| Formula | Space group | Case | Theory | Remark | Result | experimental value |
|---|---|---|---|---|---|---|
| cubic boron nitride | - | biaxial ε_∥ = +1%, (001) plane | GGA-PBEsol | - | average electron effective mass 0.38 m_0 | - |
| LiRhBeGe | F-43m | - | anisotropic Eliashberg theory in PBEsol | - | critical temperature within the anisotropic Migdal–Eliashberg formalism 10.6 K | - |
| PbMg2N2 | P-3m1 | - | GGA-PBEsol | - | frequency of the lowest Γ-point optical mode (negative values denote imaginary frequencies) 63.65 cm⁻¹ | - |
| LiZn₂InO₄ | #7 | - | r2SCAN, averaged at 300 K | - | average hole effective mass 2.50 m_0 | - |
| antifluorite potassium oxide | #225 | - | r2SCAN+rVV10 | - | shear modulus 15.5 GPa; Young's modulus (Y) 40.4 GPa | - |
| Zr2CCl2 | R-3m | - | r2SCAN+rVV10 | - | crystal density 4.81 g/cm^3; energy above the lowest-energy combination of other phases -128 meV/atom; E_coh per atom 6.25 eV/atom; electronic DOS g(E_F) 0.28 per eV per atom | - |
| KNiCrF₆ | #216 | start: r²SCAN | spin-polarised G₀W₀@r2SCAN | - | energy separation from the CBM up to the lowest empty d state in one-shot GW on r2SCAN 0.00 eV | - |
| Na2TeI2Cl4 | C2/m | - | r2SCAN+rVV10 | without LO-TO splitting | highest optical phonon frequency at Γ 257 cm⁻¹ | - |
| LiAlGeO₄ | #82 | - | WC | - | E_f -2.30 eV/atom | - |
| cobalt hydroxide | #12 | - | r2SCAN+U+rVV10 fit to orders | - | magnon band width W_mag (fit to spin configurations) 7 meV; θ_CW (fit to energies of magnetic configurations) 18 K; spin-wave velocity v_sw from exchange constants fitted to different magnetic orders 0.7 km/s | - |
| NaBe₂As₂ | #139 | wavelength: 633, thickness: 10 | PBEsol, for the best-conducting or the mean polarisation | - | lowest plasmon energy ħω_p (highest-conductivity or averaged polarization) 2.37 eV | - |
| PbBiSbTe4 | R-3m | - | r²SCAN | - | magnetic moment 0.00 μB/atom | - |
| silicon diselenide | #146 | - | r²SCAN | - | magnetic moment 0.00 μB/atom | - |
| zinc-blende cadmium selenide | #216 | (111) biaxial strain, ε_∥ = +2.4%, ε_⊥ = 0 | PBE0@PBE | - | calculated minimum direct band gap 1.878 eV | unstrained CdSe (zincblende, F-43m): band gap = 1.7 eV (300 K) |
| Cu₂GaAlO₄ | #164 | -0.5% axial strain in the [112̄0] direction | GGA-PBEsol | - | frequency of the lowest Γ-point optical mode (negative values denote imaginary frequencies) 61.09 cm⁻¹; mean electronic dielectric constant ε_∞ 5.799; direction-averaged n(0) 2.408 | - |
| NbMnP | P-62m | - | r²SCAN | - | energy above the lowest-energy combination of other phases 24 meV/atom; electronic DOS g(E_F) 0.44 per eV per atom | - |
| BaPbI | #129 | - | r2SCAN+rVV10 | - | magnetic moment 0.00 μB/atom | - |
| Cs2MnCl5 | P4/mmm | double counting: following, kelvin: 600 | PBEsol+DMFT at 600 K, paramagnetic | - | PM-phase electronic gap within DMFT 0.5 eV; maximum persistent local magnetic moment along one axis in the paramagnetic state (DMFT) 4.1 μ_B; largest equal-time local moment along one axis in DMFT 4.16 μ_B | - |
| Cs2CaICl3 | Cmcm | - | r2SCAN+rVV10 | - | crystal density 3.41 g/cm^3; energy above the lowest-energy combination of other phases 24 meV/atom; E_coh per atom 3.72 eV/atom | - |
| BaPbBiTaO₆ | #146 | - | r²SCAN | - | magnetic moment 0.00 μB/atom | - |
| Ba₂PtI₂ | #166 | - | r2SCAN+rVV10 | - | E_f -1.42 eV/atom | - |
| CsRbAu2 | P-62m | - | GGA-PBE | - | crystal density 5.54 g/cm^3; energy above the lowest-energy combination of other phases 27 meV/atom; E_coh per atom 2.18 eV/atom | - |
| Cs2PtI6 | Fm-3m | - | r2SCAN+rVV10 | - | crystal density 5.58 g/cm^3; energy above the lowest-energy combination of other phases -77 meV/atom; E_coh per atom 2.79 eV/atom | - |
| LiCdBO3 | P-6 | - | HSE | - | calculated electronic band gap 3.89 eV | - |
| Cs2AgYF6 | Fm-3m | - | HSE | - | magnetic moment 0.00 μB/atom | - |
| Sc₂Be₂C₂S | #166 | - | HSE | - | calculated E_g^dir 2.19 eV | - |
| ε-zirconium dihydride | - | - | GGA-PBEsol | - | DOS within ~0.2 eV of E_F 0.198 states/eV per atom; ⟨v_F⟩ 4.430 10⁵ m/s; intraband plasma frequency ω_p (isotropic average) 3.754 eV; free-carrier plasma energy in the ab plane 3.687 eV; ω_p ∥ c 3.884 eV; directionally averaged resistivity–mean free path product 19.12 10⁻¹⁶ Ω m² | - |
| Ca₃(CN₂)S₂ | #12 | - | r²SCAN | - | crystal density 2.47 g/cm^3; energy above the lowest-energy combination of other phases 35 meV/atom; E_coh per atom 5.38 eV/atom | - |
| NiMn₄O₈ | #166 | - | r2SCAN+rVV10 | - | crystal density 4.74 g/cm^3; energy above the lowest-energy combination of other phases 87 meV/atom; E_coh per atom 5.10 eV/atom | - |
| indium phosphide | - | +1.2% axial strain in the [110] direction | GGA-PBEsol | - | average electron effective mass 0.04 m_0 | unstrained InP (F-43m): electron mass = 0.079 m_e |
| strontium fluoride | #62 | - | G₀W₀@r2SCAN (with r2SCAN's spin-orbit coupling added) | - | smallest direct bandgap in single-shot GW (G₀W₀) with spin–orbit effects 11.32 eV; smallest vertical gap minus band gap by single-shot GW including spin-orbit effects 0.00 eV | - |
| NdCuZnP₂ | #156 | - | GGA-PBE | - | crystal density 5.89 g/cm^3; energy above the lowest-energy combination of other phases -30 meV/atom; electronic DOS g(E_F) 0.04 per eV per atom | - |